Calculated properties

AlNbTi₂C₂ (space group P6₃/mmc, No. 194) was studied in r2SCAN with the coupling to phonons, where its Sommerfeld coefficient γ in r2SCAN equals 7.50 mJ/(mol K²).
Within PET-OMAD-S (machine-learned potential), La3YS4 (space group Cmmm) is found to have a shear modulus (Hill average) of 24.44 GPa, a Young's modulus (Hill average) of 66.41 GPa, a Poisson's ratio (Hill average) of 0.359, a longitudinal speed of sound in a polycrystal of 4.436 km/s, a transverse speed of sound in a polycrystal of 2.083 km/s and an elastic Debye temperature of 244.2 K.
Within r2SCAN+U shifted to the HSE06 gap, Ti2VO3(PO4) (space group P1) is found to have a refractive index at long wavelengths of 2.04, an electronic permittivity of 4.16, a refractive index at 589 nm of 2.53, a birefringence at long wavelengths of 0.172, a birefringence at 589 nm of 0.855 and an onset of direct absorption at 1 per μm of 2.06 eV.
Within HSE06 with spin–orbit coupling, electrons in Rb2LiPO4 (space group Cmc21) is found to have a Seebeck coefficient at 300 K (doping 1e+18 per cm³) of -394 μV/K, a Seebeck coefficient at 300 K (doping 1e+19 per cm³) of -204 μV/K and a Seebeck coefficient at 300 K (doping 1e+20 per cm³) of -64 μV/K.
Al₆PAs₂Sb₃ (space group P3m1, No. 156) was studied in DFT (r2SCAN), where its formation energy equals -0.41 eV per atom.
Within DFT (r2SCAN), PtRuCoV (space group Pmmm, No. 47) is found to have a calculated band gap with spin-orbit coupling of 0.00 eV.
Tl2Si4O9 (space group P63/m) was studied in DFT (r2SCAN), where its hole self-trapping energy equals 0.50 eV and its depth of the self-trapped hole's level equals 1.81 eV.
Within DFT (r2SCAN), Zr8CO3 (space group C2/m) is found to have a field gradient Vzz (C) of 0.07 ×10²¹ V/m² and a field gradient's asymmetry (C) of 0.62.
Within DFT (r2SCAN), CuNi₄Sb (space group C2/m, No. 12) is found to have an elastic constant (C44) of 91.6 GPa, an elastic constant (C55) of 55.5 GPa, an elastic constant (C66) of 80.7 GPa, an elastic constant (C15) of 26.8 GPa, an elastic constant (C25) of 6.9 GPa and an elastic constant (C35) of -22.9 GPa.
Within hybrid DFT (HSE06), B on Si's site in amorphous Hf2Si2O5N2 (remark: this method missed its lab check in oxides; a learned potential made the glass) is found to have a standard deviation over sites of the vertical level above valence band (charge 0 to -1) of 0.27 eV.
AuNa₂RbO₂ (space group Pnnm, No. 58) was studied in DFT (r2SCAN), where its distance to the next valence band equals 0.00 eV.
Within hybrid DFT (HSE06), Au₂BaSi₂ (space group I4/mmm, No. 139) (remark: without LO-TO splitting) is found to have a highest zone-center phonon of 325 cm⁻¹.
Within r2SCAN with HSE06 band edges, the Al self-interstitial (Alᵢ) in T2-Al₂MgC₂ (space group P-3m1, No. 164) (under the most favorable growth conditions for the defect) (remark: further charges may be stable) is found to have a formation energy with Fermi level in mid gap of 5.52 eV.
PtFeNb₁₄ (space group P4/mmm, No. 123) was studied in DFT (r2SCAN), where its volume equals 17.4 Å³ per atom.
Within DFT (r2SCAN), Al₆AuLa₂Si₄ (space group R-3m, No. 166) is found to have a calculated band gap with spin-orbit coupling of 0.00 eV.
LiPaVS4 (space group Imma) was studied in DFT (r2SCAN), where its electron density of states mass equals 6.8 m_e, its effective density of conduction states at 300 K equals 4.5e+20 per cm³, its distance to the next conduction band of its spin equals 0.03 eV, its hole mass equals 4.5 m_e, its hole density of states mass equals 7.7 m_e and its effective density of valence states at 300 K equals 5.3e+20 per cm³.
Ni₂LaSbP (space group P4/nmm, No. 129) was studied in DFT (r2SCAN), where its field gradient Vzz (La) equals -3.54 ×10²¹ V/m², its field gradient's asymmetry (La) equals 0.00, its quadrupole coupling size (La) equals 17.6 MHz, its highest NQR line (La) equals 3.78 MHz, its field gradient Vzz (Sb) equals 5.76 ×10²¹ V/m² and its field gradient's asymmetry (Sb) equals 0.00.
Be₃CdS₃Se (space group Pmm2, No. 25) was studied in PET-OMAD-S (machine-learned potential), where its volume equals 17.1 Å³ per atom.
NiCoNbSi₂ (space group F222, No. 22) was studied in HISS (remark: doubtful), where its volume equals 12.8 Å³ per atom.
Within DFT (r2SCAN), germanium selenide (space group R3m, No. 160) is found to have a bulk modulus of 31 GPa. Experimentally, GeSe (Pnma) has a bulk modulus of 37.9 GPa.
AlBPSb (space group P3m1, No. 156) ((0001) in-plane biaxial strain of +2%, no out-of-plane cell relaxation) was studied in DFT (r2SCAN), where its mean distance to the nearest neighbour equals 2.187 Å, its shortest distance from B to its first shell of neighbours equals 2.008 Å and its longest distance from B to its first shell of neighbours equals 2.008 Å.
GaCa₂GeN (space group P2₁/m, No. 11) was studied in DFT (r2SCAN), where its electron density of states mass equals 2.1 m_e, its effective density of conduction states at 300 K equals 7.7e+19 per cm³, its distance to the next conduction band equals 0.00 eV, its hole mass equals 0.21 m_e, its hole density of states mass equals 0.45 m_e and its effective density of valence states at 300 K equals 7.6e+18 per cm³.
Ga₂RhNb (space group P4/mmm, No. 123) was studied in DFT (r2SCAN), where its field gradient Vzz (Nb) equals 6.07 ×10²¹ V/m², its field gradient's asymmetry (Nb) equals 0.00, its quadrupole coupling size (Nb) equals 47.0 MHz, its highest NQR line (Nb) equals 7.83 MHz, its field gradient Vzz (Rh) equals 4.17 ×10²¹ V/m² and its field gradient's asymmetry (Rh) equals 0.00.
C₁₁H₁₂Cl₂ (space group P-1, No. 2) was studied in r2SCAN+rVV10, where its bulk modulus equals 11 GPa.
Within r2SCAN+rVV10, PbSO4 (space group Pnma) is found to have a formation energy of -1.60 eV per atom. When it is measured, the formation enthalpy is -1.589 eV/atom (BaSO4 type, 298 K).
InCdAc (space group C2/m, No. 12) was studied in the bands' velocities (r2SCAN, with PBEsol's spin-orbit correction), where its plasma energy in r2SCAN equals 2.68 eV.
Rb₂Mg(H₂P₂O₇)₂·2H₂O (space group P-1, No. 2) was studied in DFT (r2SCAN), where its energy above hull equals 0.0 meV/atom, its cohesive energy equals 4.59 eV/atom and its density equals 2.61 g/cm³.
Ga₂AsBi (space group I-42d, No. 122) was studied in DFT (r2SCAN), where its density equals 6.514 g/cm³, its mean distance to the nearest neighbour equals 2.542 Å, its lattice constant a equals 6.016 Å, its lattice constant c equals 11.93 Å and its mean distance from the Ga site to its 4 nearest neighbours equals 2.603 Å.
Sn₄YCsS₁₀ (space group P-1, No. 2) was studied in r2SCAN+rVV10, where its depth of a free layer's highest filled level below the vacuum's equals 7.28 eV, its step in the vacuum level across a free layer equals 0.00 eV, its calculated excess of a free layer's band gap over the crystal's equals 0.07 eV, its net moment of a free layer equals 0 μB per nm² and its exfoliation energy equals 16.0 meV/Å².
Within perturbation theory (r2SCAN), 2H-MoTe2 (space group P63/mmc) (temperature: 600, bands: hse06, carriers: holes, doping: 19) is found to have an electronic permittivity, as AMSET was given it of 15.4.
Within DFT (r2SCAN), SrLa2Pd9 (space group R-3m) (at 8 GPa) is found to have a density of states within about 0.4 eV of the Fermi level of 0.487 states/eV per atom.
Mobile electrons in MgSiAsP (space group Cc, No. 9) was studied in r2SCAN with spin–orbit coupling, where its Seebeck coefficient at 600 K (doping 1e+18 per cm³) equals -455 μV/K, its Seebeck coefficient at 600 K (doping 1e+19 per cm³) equals -262 μV/K and its Seebeck coefficient at 600 K (doping 1e+20 per cm³) equals -113 μV/K.